Calculations on rhombohedral TiSiC2(11-20) surface (R3m) (6.3 Å thick) with DFT (r2SCAN) yield an average nearest-neighbour interatomic distance of 1.875 Å, a slab thickness between the outermost nuclei of 4.724 Å and a minimum nearest-neighbour distance of 1.775 Å.
Calculations on monoclinic Ba3FeNb2O9 (C2/m) with r2SCAN+U yield a net magnetization of 0.00 μ_B/atom.
With DFT (r2SCAN), we obtain for tetragonal BiGa2S4 (P4/nnc) (at 600 kelvin) a phonon frequency at which cumulative κ_lat reaches 50% of the total of 32 cm-1 and a phonon frequency at which cumulative κ_lat reaches 90% of the total of 105 cm-1.
With r2SCAN shifted to the HSE06 gap, we obtain for monoclinic Rh(Se2O5)(SeO4) (Cc) a refractive index n for 589 nm light polarised at 28° to the c axis of 1.79, a principal refractive index at 589 nm (57° from a) of 1.92 and a RI at 589 nm (along b) of 2.00.
With DFT (r2SCAN), we obtain for the (010) surface of Li2MnN2 (Ibam) a surface ionization potential (IP) of 3.08 eV.
Calculations on monoclinic AlAsSe3 (C2/m) with r2SCAN+rVV10 yield an elastic tensor component C46 of 6.4 GPa.
With r2SCAN+U, we obtain for trigonal Ag2FeAlO4 (P-3m1) a number of electrons in occupied 2p states per O atom of 5.2 and a centroid of the occupied O 2p PDOS (E_VBM = 0) of -3.70 eV.
With r2SCAN+rVV10, we obtain for monoclinic Tl2ScPaTe4 (P2/m) a PDOS(E_F) of tellurium 5p orbitals per eV per atom of Te of 0.041.
With DFT (r2SCAN), we obtain for L21 Fe2TiAl(210) surface a surface energy σ of 2.15 J m⁻².
With r2SCAN+rVV10, we obtain for P63/mmc C(0001) on R-3c Al2O3(0001) a d_min (film–substrate) of 2.84 Å and a dipole-induced potential shift at the interface of -0.858 eV.
With DFT-PBEsol, we obtain for monoclinic Sr2SnO2SeS (Cm) ((100)-plane biaxial strain: -1%) a V/N of 20.1 Å³ per atom.
With r2SCAN+rVV10, we obtain for trigonal Hg3SnSe2F6 (P-3m1) a ΔE_hull of 61 meV atom⁻¹, a cohesive energy (E_coh) of 3.06 eV/atom, a volumetric mass density of 6.95 g/cm^3 and an E_form (SOC) of -1.686 eV/atom.
With G0W0@r2SCAN, we obtain for orthorhombic BaPd2Cd (Pmmn) (start: r²SCAN) an inelastic lifetime τ of 2 eV electrons in the G0W0 approximation of 5.6 fs, a G₀W₀ IMFP for 2 eV electrons of 2.6 nm, a G0W0 quasiparticle lifetime of holes 2 eV below the Fermi level of 7.8 fs, a G0W0 hole inelastic mean free path at 2 eV of 1.0 nm and a G₀W₀ IMFP for 5 eV electrons of 0.7 nm.
With r2SCAN with HSE06 band edges, we obtain for the N_O defect in orthorhombic strontium titanate (Imma) (at (x, y, z) = (0.25, 0.51, 0.25), Wyckoff 8g) (remark: further charges may be stable; By its imaginary polar vibration the perfect crystal would distort at 0 K, and these numbers are for the undistorted form) an unpaired-spin count for q = +3 of 2, an unpaired-spin count for q = +2 of 1 and an unpaired-spin count for q = -1 of 0.00.
With PET-OMat-S (machine-learned potential), we obtain for monoclinic ScInN2 (P2/m) a V/N of 12.3 Å³ per atom.
With r2SCAN+U, we obtain for monoclinic W4O4(PO4)5 (Cc) a V/N of 14.4 Å³ per atom.
Calculations on Sr3CoN3 (P63/m) with DFT (r2SCAN) yield an effective mass of conduction electrons within the a–b plane of 0.32 m_0 and a c-axis electron effective mass of 1.6 m_0.
With DFT (r2SCAN), we obtain for rhombohedral Ba4SrTe5 (R-3m) a formation energy per atom of -2.10 eV/atom.
Calculations on Fe2OsBr8 (C2/m) with r2SCAN+U+rVV10 shifted to the HSE06 gap yield a theoretical absorption edge offset above E_g of 0.25 eV, a photon energy hν at the 10 per micron onset of direct absorption of 1.52 eV, an α at 589 nm (direct transitions only) of 4.6 per μm and a theoretical maximum power conversion efficiency of a 0.5 μm thick solar cell from direct absorption of 23.8 %.
In experiments on HoScO3 (Pnma), the optical gap is 5.95 eV (extrapolated as a direct gap, at an unstated temperature, by spectroscopic ellipsometry, on a film). With hybrid DFT (HSE06), we obtain for orthorhombic holmium scandate (Pnma) (remark: 4f levels left out) a theoretical E_g of 6.40 eV.
With r2SCAN+rVV10, we obtain for monoclinic LiTlMgBr4 (P2_1/m) a ΔE_hull of 85 meV atom⁻¹, a cohesive energy (E_coh) of 3.10 eV/atom, a volumetric mass density of 4.49 g/cm^3 and an E_form (SOC) of -1.399 eV/atom.
With r2SCAN+rVV10 shifted to the HSE06 gap, we obtain for orthorhombic HTeO3 (Pna2_1) a photon energy hν at the 1 per micron onset of direct absorption of 3.99 eV, a theoretical absorption edge offset above E_g of 0.03 eV, a photon energy hν at the 10 per micron onset of direct absorption of 4.19 eV, an α at 589 nm (direct transitions only) of 0.00 per μm and a theoretical maximum power conversion efficiency of a 0.5 μm thick solar cell from direct absorption of 0.0 %.
With MS-PBEl, we obtain for CaCoSn (P4/nmm) a net magnetization of 0.43 μ_B/atom.
Calculations on Ruddlesden-Popper Ba4Zr3S10 (I4/mmm) with r2SCAN+rVV10 and r2SCAN yield a Fröhlich electron-phonon coupling parameter for holes of 2.40, a binding energy E_pol of a hole polaron of 86 meV and a hole polaron effective mass of 1.6 m_0.